Simulation summary

CHGNet 0.3.0 (machine-learned potential) predicts that CrW2TiN4 (P3m1, no. 156) ((0001) in-plane biaxial strain of -1.2%) has a mean atomic volume of 10 Å³/atom.
DFT (r2SCAN) gives TiHfGe (P4/nbm, no. 125) (2:2 superlattice) a mean atomic volume of 18 Å³/atom.
DFT (r2SCAN) gives RhCeSb (Pnma, no. 62) a mean atomic volume of 23 Å³/atom. In experiments on it, the volume is 22.53 Å³/atom (293 K, diffraction).
DFT (r2SCAN) gives PtBaH4 (Immm, no. 71) a mean atomic volume of 14 Å³/atom.
DFT (r2SCAN) gives InAu2Ba5 (I4/mcm, no. 140) a mean atomic volume of 40 Å³/atom.
DFT-PBEsol predicts that CoPt2Ni9 (P4/mmm) (+1.6% uniaxial strain along [100]) has a mean atomic volume of 11 Å³/atom.
DFT (LDA) predicts that CdO (Fm-3m) has a mean atomic volume of 13 Å³/atom. Experimentally, it has a volume of 12.95 Å³/atom (diffraction).
EAM (force field) gives Ag3Mg3Pt2 (R-3m, no. 166) (1:1 superlattice) a mean atomic volume of 18 Å³/atom.
DFT (r2SCAN) predicts that GaFe2Y2Ge2Si (Amm2, no. 38) has a mean atomic volume of 18 Å³/atom.
DFT (r2SCAN) gives Mg2SrBa (Fm-3m, no. 225) a mean atomic volume of 39 Å³/atom.
DFT (r2SCAN) gives BiV3O9 (C2221) a mean atomic volume of 15 Å³/atom.
r²SCAN+rVV10 gives MgZn2TeSe2 (P21) a mean atomic volume of 26 Å³/atom.
DFT (r2SCAN) predicts that BiInNa2Br6 (R3, no. 146) has a mean atomic volume of 34 Å³/atom.
PET-OMat-S (machine-learned potential) predicts that MoMgCa2O6 (C2/m, no. 12) has a mean atomic volume of 12 Å³/atom.
PET-OMAD-S (machine-learned potential) gives Sc2BaS2Se2 (Cccm, no. 66) a mean atomic volume of 29 Å³/atom.
vdW-DF-cx gives AlNaSi (P4/nmm, no. 129) ((001) in-plane biaxial strain of +2%) a mean atomic volume of 22 Å³/atom. In experiments on unstrained AlNaSi (P4/nmm), the volume is 21.03 Å³/atom (diffraction).
DFT (r2SCAN) predicts that Ni4Ta3 (I4/mmm, no. 139) has a mean atomic volume of 14 Å³/atom.
SevenNet-l3i5 (machine-learned potential) predicts that InScNa2I4Br2 (P-1, no. 2) has a mean atomic volume of 39 Å³/atom.
HSE12 predicts that HgAg2GeSe3Te (Cm, no. 8) has a mean atomic volume of 28 Å³/atom.
DFT-PBEsol predicts that CdZnMg2O4 (I-4, no. 82) has a mean atomic volume of 13 Å³/atom.
DFT (r2SCAN) gives LaLiGeO4 (Pbcn, no. 60) a mean atomic volume of 12 Å³/atom.
vdW-DF3-opt2 gives TiMoWC3 (P-6, no. 174) a mean atomic volume of 10 Å³/atom.
r²SCAN+rVV10 predicts that Ni3P4 (Pmn2_1, no. 31) (ISPIN = 1) has a mean atomic volume of 13 Å³/atom.
r²SCAN+rVV10 gives Ta2KTe4 (C2/m, no. 12) a mean atomic volume of 29 Å³/atom.